Pd (fcc, Fm-3m, 4 atoms per cell, X-ray diffraction) by measurement -> cell volume V 59 Å³
H2O2 (tetragonal, P41212, Z = 4) by measurement -> cell volume V 132 Å³
CeAl5Pt3 (Pnma, Z = 4, 291 K, diffraction) by measurement -> cell volume V 622 Å³
PuRh3C (filled Cu3Au (perovskite) type, Pm-3m, 5 atoms per cell) by measurement -> cell volume V 69 Å³
Mo5Si3 (D8_8, P63/mcm, Z = 2) by measurement -> cell volume V 228 Å³
Cs2NaYBr6 (Fm-3m, 40 atoms per cell, diffraction) by measurement -> cell volume V 1440 Å³
FeTi (bcc, Pm-3m, 2 atoms per cell, 298 K) by measurement -> cell volume V 26 Å³
CuAlO2 (R-3m, hexagonal axes, 12 atoms per cell, powder) by measurement -> cell volume V 120 Å³
MoB2 (C32, P6/mmm, Z = 1) by measurement -> cell volume V 25 Å³
YbOBr (P4/nmm, Z = 2) by measurement -> cell volume V 120 Å³
Yb (Fm-3m, 4 atoms per cell, diffraction) by measurement -> cell volume V 165 Å³
NaYbO2 (α-NaFeO2 type, R-3m, hexagonal axes, Z = 3) by measurement -> cell volume V 161 Å³
FeSn3C8Se7N5 (P212121, Z = 4, 293 K, diffraction) by measurement -> cell volume V 2410 Å³
Bi2Pd (β, I4/mmm, 6 atoms per cell) by measurement -> cell volume V 147 Å³
K2Ca4Si8O21 (P-1, Z = 1, 298 K, diffraction) by measurement -> cell volume V 481 Å³
ZnCd(SeCN)4 (tetragonal, I-4, Z = 2, single crystal) by measurement -> cell volume V 595 Å³
Mn3Si (DO3, Fm-3m, 16 atoms per cell, powder, X-ray diffraction) by measurement -> cell volume V 188 Å³
Tl2HgSnS4 (I-42m, Z = 2, X-ray diffraction) by measurement -> cell volume V 414 Å³
MnSe (α, B1, Fm-3m, Z = 4) by measurement -> cell volume V 163 Å³
EuNi5 (P6/mmm, Z = 1, diffraction) by measurement -> cell volume V 82 Å³
Ca6Si2H6O13 (P3, Z = 2, diffraction) by measurement -> cell volume V 654 Å³
TlY (CsCl type, Pm-3m, Z = 1, 298 K) by measurement -> cell volume V 53 Å³
Na2SrP4O12 (P4/nbm, 38 atoms per cell, diffraction) by measurement -> cell volume V 484 Å³
Eu2CuO4 (I4/mmm, 14 atoms per cell, X-ray powder diffraction) by measurement -> cell volume V 181 Å³
Cs2PoBr6 (Fm-3m, Z = 4) by measurement -> cell volume V 1330 Å³
VCo3 (P63/mmc, 24 atoms per cell, diffraction) by measurement -> cell volume V 269 Å³
C14H16CoN6O4S2 (P-1, Z = 1, 100 K, diffraction) by measurement -> cell volume V 461 Å³
CO2 (C2 type, Pa-3, Z = 4) by measurement -> cell volume V 178 Å³
Sr3NiIrO6 (K4CdCl6 type, R-3c, hexagonal axes, 66 atoms per cell) by measurement -> cell volume V 884 Å³
CdGeP2 (chalcopyrite, I-42d, 16 atoms per cell) by measurement -> cell volume V 355 Å³
RbGa7 (R-3m, hexagonal axes, Z = 6, diffraction) by measurement -> cell volume V 1080 Å³
TlGdS2 (alpha-NaFeO2 type, R-3m, hexagonal axes, Z = 3) by measurement -> cell volume V 325 Å³